{"compound": "NbP5Ti3", "space_group": "P3m1", "method": "r2SCAN+rVV10", "energy above competing phases [meV/atom]": 47, "cohesive energy [eV/atom]": 5.47, "states at Fermi level [per eV per atom]": 0.35}
{"compound": "NaPdAuO4", "space_group": "Imma", "method": "DFT-r2SCAN", "energy above hull [meV/atom]": 87, "cohesive energy [eV/atom]": 3.49, "density [g/cm³]": 6.98, "formation energy with spin-orbit coupling [eV/atom]": -0.647}
{"compound": "Br6EuSn2", "space_group": "R-3m", "method": "r2SCAN+rVV10", "magnetisation [T]": 0.26, "spin polarisation at Fermi level [%]": 78}
{"compound": "As2Mn3O8", "space_group": "P21/c", "method": "r2SCAN+U", "Curie Weiss temperature [K]": -38}
{"compound": "Mo4PtTa5", "space_group": "P4/mmm", "method": "DFT-r2SCAN", "volume [Å³ per atom]": 16.7}
{"compound": "SrMn3P2", "space_group": "C2/m", "method": "DFT-r2SCAN", "calculated band gap [eV]": 0.00}
{"compound": "GeHfV", "space_group": "I4/mmm", "system": "(001) face, top layer Hf, then Ge", "method": "DFT-r2SCAN", "moment within spheres of topmost atoms (V) [μB]": 0.86}
{"compound": "SrRhAl4Si2", "space_group": "P4/mmm", "method": "DFT-r2SCAN", "permittivity at 633 nm (ε1)": 8.1, "permittivity at 633 nm (ε2)": 21}
{"compound": "Cs2Mo3O12Zr", "space_group": "C2/c", "method": "DFT-r2SCAN", "electron mass (along c) [m_e]": 0.81, "electron mass (along b) [m_e]": 5.3}
{"compound": "Al6HfMo", "space_group": "P4/mmm", "method": "DFT-r2SCAN", "remark": "metallic, and in good metals electrons carry most of the heat", "bulk over shear modulus": 1.34, "longitudinal sound speed [km/s]": 6.77, "transverse sound speed [km/s]": 4.14, "mean sound speed [km/s]": 4.57, "Debye temperature [K]": 542, "minimum lattice thermal conductivity [W/(m K)]": 1.3}
{"compound": "niobium tetratelluride (100)/hexagonal cadmium selenide (10-10) junction", "method": "r2SCAN+rVV10", "remark": "this method failed a lab check: work of separation", "work of separation [J/m²]": 0.34}
{"compound": "MgVAlO4", "space_group": "I41/amd", "system": "random mixed crystal", "method": "r2SCAN+U", "mixing energy [meV/atom]": 13.8, "interaction parameter [eV per shared site]": 0.193, "net spin moment [μB/atom]": 0.00, "density [g/cm³]": 3.91, "volume above Vegard's law [%]": 0.4}
{"compound": "LaNaS2", "space_group": "R3m", "system": "on the lattice of LaInS2", "method": "DFT (LDA)", "calculated smallest direct gap [eV]": 2.885}
{"compound": "Ca2GeO4", "space_group": "Pnma", "system": "germanium interstitial, in the growth that favours it most", "method": "r2SCAN with HSE06 band edges", "remark": "further charges may be stable", "formation energy with Fermi level in mid gap [eV]": 2.58}
{"compound": "CoP3Si3", "space_group": "P21", "method": "DFT-r2SCAN", "elastic constant (C46) [GPa]": -2.7}
{"compound": "Co3Cu2La", "space_group": "P6/mmm", "method": "DFT-r2SCAN", "absorption of a small sphere in water (400 to 700 nm) [μm²/μm³]": 13, "absorption of a small sphere in water (700 to 1350 nm) [μm²/μm³]": 4.3}
{"compound": "Ru on AlN(000-1)", "method": "DFT-r2SCAN", "interface energy [J/m²]": 2.92}
{"compound": "Ca2GeRhSn", "space_group": "C2/m", "method": "DFT-r2SCAN", "quadrupole coupling size (Ge) [MHz]": 50.9, "highest NQR line (Ge) [MHz]": 8.17}
{"compound": "Ga2Hf2Zr", "space_group": "P4/mbm", "method": "DFT-r2SCAN", "mean Bader basin volume (Hf) [Å³]": 17.4, "mean Bader basin volume (Zr) [Å³]": 18.3, "mean Bader basin volume (Ga) [Å³]": 21.9}
{"compound": "NaCl-type GaN", "experiment": "GaN (P63mc): formation enthalpy -100 kJ/mol, or -0.54 eV/atom", "method": "HSE06+D3", "formation energy [eV per atom]": -0.25}
{"compound": "As3Sr", "space_group": "C2/m", "method": "r2SCAN+rVV10", "nearest neighbours (As–As) [Å]": 2.42, "nearest neighbours (Sr–As) [Å]": 3.11}
{"compound": "CuK3S2", "space_group": "R-3c", "method": "r2SCAN+rVV10 shifted to the HSE06 gap", "refractive index at 589 nm (across c)": 1.83, "refractive index at 589 nm (along c)": 2.03}
{"compound": "Cd6HfO8", "space_group": "Fm-3m", "system": "on the lattice of Ca6HfO8", "method": "DFT-HSE06", "lowest optical phonon at the zone centre (negative if imaginary) [cm⁻¹]": 44.27}
{"compound": "Co2Fe3Mo2Ni3", "space_group": "Pc", "system": "2 + 2 superlattice", "method": "DFT-PBEsol", "density of states within about 0.4 eV of the Fermi level [states/eV per atom]": 1.193, "spin polarisation near the Fermi level [%]": -17.23, "largest spin moment on one atom [μB]": 2.027}
{"compound": "La3CuGeSe7", "space_group": "P63", "method": "r2SCAN+rVV10 with HSE06 band edges", "p type limit above valence band [eV]": -0.12, "n type limit below conduction band [eV]": 0.43}
{"compound": "calciotantite (CaO11Ta4)", "system": "(10-10) face, top layer 2 O, then 2 O and 2 Ta", "method": "DFT-r2SCAN", "filled surface states above valence top [eV]": 0.54, "tensile surface stress averaged over directions [N/m]": 2.3}
{"compound": "CuPbTb", "space_group": "P63mc", "method": "r2SCAN with spin–orbit coupling", "remark": "The undoped crystal's own electrons and holes change the coefficient by 10 μV/K or more up to 10²⁰ per cm³ at 300 K, up to 10²⁰ at 600 K and up to 10²¹ at 900 K, and the second set's often at heavier doping and lower temperature too. Those values, of which some even have their sign reversed, hang on the overlap, and on giving electrons and holes the same relaxation time. r2SCAN can close a real gap. In the DFT code and without spin-orbit coupling, HSE06 gives these bands no gap", "undoped Seebeck coefficient (300 K) [μV/K]": -16, "undoped Seebeck coefficient (600 K) [μV/K]": -28, "undoped Seebeck coefficient (900 K) [μV/K]": -34}
{"compound": "Ta6AlGe", "space_group": "Pm-3", "method": "DFT-r2SCAN", "calculated band gap [eV]": 0.00}
{"compound": "H4SY2", "space_group": "R-3m", "method": "r2SCAN shifted to the HSE06 gap", "refractive index at long wavelengths": 2.56, "electronic permittivity": 6.56, "refractive index at 589 nm": 2.99, "birefringence at long wavelengths": 0.178, "birefringence at 589 nm": 0.576, "onset of direct absorption at 1 per μm [eV]": 2.11}
{"compound": "Be7NiZn4", "space_group": "R-3m", "method": "DFT-r2SCAN", "shear modulus [GPa]": 114, "Young's modulus [GPa]": 264}
{"compound": "Ag2InSn", "space_group": "P4/mmm", "method": "DFT-r2SCAN", "permittivity at 633 nm (ε1)": -23, "permittivity at 633 nm (ε2)": 15}
{"compound": "BaPaPN4", "space_group": "P21/m", "method": "DFT-r2SCAN", "mean Bader basin volume (Ba) [Å³]": 25.4, "mean Bader basin volume (Pa) [Å³]": 16.3, "mean Bader basin volume (P) [Å³]": 3.5, "mean Bader basin volume (N) [Å³]": 15.9}